{"compound": "BaMg2Ga2N4", "space_group": "#83", "method": "an estimate of Ce³⁺'s light (PBEsol ΔSCF and a learned potential's force constants, scaled to measurement)", "est. Ce(III) 5d-to-4f transition energy in emission [eV]": 2.36}
{"compound": "amorphous Al55Si45 oxide", "method": "r2SCAN+rVV10", "remark": "a learned potential made the glass; this method failed its lab check; its conductivities tend to be low", "Allen–Feldman κ at 600 K [W/m-K]": 1.30}